crystal & space group & observed & theory & average volume per atom [Å³ per atom] \\
\hline
intermetallic Hf3Ru & No. 71 & - & r²SCAN & 19.4 \\
SrZnO2 (strontium zinc oxide) & No. 166 & SrZnO2 (Pnma): volume 13.90 Å³/atom (diffraction) & SG4 & 18.7 \\
TbCl2F & No. 15 & - & r²SCAN & 20.7 \\
brannerite-type MgV2O6 & - & volume 11.28 Å³/atom (diffraction) & MS2 & 11.2 \\
SrMg6Zn3 & P21/m & - & r²SCAN & 22.1 \\
Sr3Ca2Si2N6 & No. 15 & - & r²SCAN & 15.6 \\
Sn3As2Te & No. 164 & - & r2SCAN+rVV10 & 25.8 \\
intermetallic TaWNi12Ga2 & No. 139 & - & PBEsol & 11.3 \\